DFT results

## LaRuP (space group P63/mmc)
PBEsol results
remark: without LO-TO splitting
highest optical phonon frequency at Γ: 352 cm-1

## Ba$_2$ZnHfS$_5$ (space group Cmc2$_1$, orthorhombic)
r2SCAN+rVV10 results
remark: without LO-TO splitting
highest optical phonon frequency at Γ: 348 cm-1

## Pd$_7$Cu (space group Fm$\bar{3}$m, cubic)
GFN1-xTB (tight binding) results
remark: without LO-TO splitting
highest optical phonon frequency at Γ: 201 cm-1

## barium antimonate (BaSb$_2$O$_6$) (space group P$\bar{3}$1m, trigonal)
HSE06 results
remark: without LO-TO splitting
highest optical phonon frequency at Γ: 681 cm-1

## CeCdPO (space group R$\bar{3}$m, rhombohedral)
MACE-MPA-0 (machine-learned potential) results
remark: without LO-TO splitting
highest optical phonon frequency at Γ: 360 cm-1

## La$_2$InSn (space group P4/mmm, tetragonal), lattice parameters set to La$_2$InGa values
r2SCAN results
remark: without LO-TO splitting
highest optical phonon frequency at Γ: 125 cm-1

## rutile magnesium fluoride
LDA results
remark: without LO-TO splitting
highest optical phonon frequency at Γ: 525 cm-1
expt.: highest zone-centre phonon 515 cm⁻¹ (polarized Raman scattering at room temperature)

## MnInGaO$_4$ (space group Imma, orthorhombic)
r2SCAN+U results
remark: without LO-TO splitting
highest optical phonon frequency at Γ: 670 cm-1

## β-InSe (space group P63/mmc), at 0.5 GPa
r2SCAN+D3(BJ) results
remark: without LO-TO splitting
highest optical phonon frequency at Γ: 231 cm-1
expt.: InSe (P63/mmc) at ambient pressure: highest zone-centre phonon 227 cm⁻¹ (micro-Raman at room temperature)

## 2H-tungsten disulfide (space group P6$_3$/mmc, hexagonal)
PET-MAD-S 1.6+D3(BJ) (machine-learned potential) results
remark: without LO-TO splitting
highest optical phonon frequency at Γ: 425 cm-1
expt.: highest zone-centre phonon 438.3 cm⁻¹ (powder, 300 K, infrared reflectance)

## Mg2AgInSe4 (space group I-42m), at 1 GPa
PBEsol results
remark: without LO-TO splitting
highest optical phonon frequency at Γ: 286 cm-1

## Na2CrO4 (space group R-3), +0.5% biaxial strain in the (0001) plane
PBEsol results
remark: without LO-TO splitting
highest optical phonon frequency at Γ: 956 cm-1

## ordered Cd$_{0.2}$Hg$_{0.4}$Zn$_{0.4}$Se (space group I$\bar{4}$m2, tetragonal), ε$_{biax}$ = +2% in the (001) plane
PBEsol results
remark: without LO-TO splitting
highest optical phonon frequency at Γ: 204 cm-1

## Sc$_2$Pt$_4$AlSi (space group Amm2, orthorhombic)
PET-OMat-S (machine-learned potential) results
remark: without LO-TO splitting
highest optical phonon frequency at Γ: 376 cm-1

## Fe3(PO4)2·8H2O (space group C2/m)
r2SCAN+U+rVV10 results
remark: without LO-TO splitting
highest optical phonon frequency at Γ: 3564 cm-1

## CdSiBi2 (space group I-42d), +2% uniaxial strain along [100], other dimensions held
LDA results
remark: without LO-TO splitting
highest optical phonon frequency at Γ: 297 cm-1

## EuZnAsF (space group P4/nmm)
r2SCAN results
remark: without LO-TO splitting
highest optical phonon frequency at Γ: 289 cm-1

## HoPS (space group Pnma, orthorhombic)
r2SCAN results
remark: without LO-TO splitting
highest optical phonon frequency at Γ: 415 cm-1

## C$_6$H$_4$S$_4$ (space group P$\bar{1}$, triclinic), P = 4 GPa
PET-OMat-S+D3(BJ) (machine-learned potential) results
remark: without LO-TO splitting
highest optical phonon frequency at Γ: 3193 cm-1

## MgZn4Te2Se3 (space group Cm)
r2SCAN results
remark: without LO-TO splitting
highest optical phonon frequency at Γ: 298 cm-1

## Cu2AgZn (space group P4/mmm)
HSE06 results
remark: doubtful: it relaxed to a cell whose proportions differ from the given one's by over 8%; without LO-TO splitting
highest optical phonon frequency at Γ: 194 cm-1

## CaLa$_2$Zn (space group P4/mmm, tetragonal), +1.6% biaxial (100) strain at constant perpendicular cell length
HSE06 results
remark: without LO-TO splitting
highest optical phonon frequency at Γ: 133 cm-1

## niobium(III) oxide (Nb$_2$O$_3$) (space group C2/c, monoclinic)
r2SCAN results
remark: without LO-TO splitting
highest optical phonon frequency at Γ: 610 cm-1

## HfTiSi (space group P4/nmm, tetragonal)
HISS results
remark: without LO-TO splitting
highest optical phonon frequency at Γ: 375 cm-1

## Ni$_2$TaAl (space group P4/mmm, tetragonal)
PET-OMat-S (machine-learned potential) results
remark: without LO-TO splitting
highest optical phonon frequency at Γ: 312 cm-1

## PdCu4Sb (space group F-43m)
PET-OMAD-S (machine-learned potential) results
remark: without LO-TO splitting
highest optical phonon frequency at Γ: 328 cm-1

## Ag$_3$Rh$_3$Cu$_6$Al$_4$ (space group Cm, monoclinic)
PBEsol results
remark: without LO-TO splitting
highest optical phonon frequency at Γ: 359 cm-1

## cubic rhenium trioxide, P = 3 GPa
LDA results
remark: without LO-TO splitting
highest optical phonon frequency at Γ: 765 cm-1

## Y2Si3Al3 (space group Pmmm)
HSE06 results
remark: without LO-TO splitting
highest optical phonon frequency at Γ: 309 cm-1

## Zr$_3$AlC (space group Cmcm, orthorhombic)
r2SCAN results
remark: without LO-TO splitting
highest optical phonon frequency at Γ: 546 cm-1

## SrYAgS$_3$ (space group C2/m, monoclinic)
r2SCAN results
remark: without LO-TO splitting
highest optical phonon frequency at Γ: 295 cm-1

## BaSrMnSe$_3$ (space group Pnma, orthorhombic)
r2SCAN+rVV10 results
remark: without LO-TO splitting
highest optical phonon frequency at Γ: 250 cm-1